Simulation summary

Li2ReCl6 (R-3) by r²SCAN+rVV10 -> mh* (ab plane) 3.9 mₑ, hole mass parallel to the c-axis 4.8 mₑ
AlZr₃C₂ MAX phase (P6₃/mmc, no. 194) by DFT (r2SCAN) -> mean linear CTE at room temperature 6.8 ×10⁻⁶ K⁻¹, mean αL (300–1000 K) 7.7 ×10⁻⁶ K⁻¹, direction-averaged linear thermal expansivity at room temperature from a full quasi-harmonic calculation 7.1 ×10⁻⁶ K⁻¹, thermodynamic Gruneisen parameter (300 K) 1.43, (∂P/∂T)_V at room temperature 3.0 MPa/K, ΔVZP/V_static 0.48 % of volume; vs experimental value: linear thermal expansion coefficient = 7.6 10⁻⁶/K (polycrystal, in the basal plane, 298 to 673 K, variable-temperature XRD)
La2RuIr3Si4 (P-4m2) by DFT (r2SCAN) -> average Bader charge of La 1.59 e, average Bader charge of Ru -0.86 e, average Bader charge of Ir -1.54 e, average Bader charge of Si 0.57 e
AlIn₂N₂Sb (P3m1, no. 156) by DFT (PBEsol) (remark: doubtful) -> DOS near EF (about ±0.2 eV) 0.228 states/eV per atom
Ru₃NbTaTi (110) surface (P4mm, no. 99), 6.5 Å film by vdW-DF2 -> calculated Eg 0.00 eV
RuTa₂ (P4/mmm, no. 123) by r²SCAN-L -> DOS near EF (about ±0.2 eV) 0.819 states/eV per atom
FrRbSO4 (P3m1) by DFT (r2SCAN) -> formation energy -1.99 eV/atom
NbPuSr₂O₆ (C2/m, no. 12) by DFT (r2SCAN) -> nearest-neighbour bond length d(Nb–O) 2.00 Å, nearest-neighbour bond length d(Pu–O) 2.29 Å, nearest-neighbour bond length d(Sr–O) 2.52 Å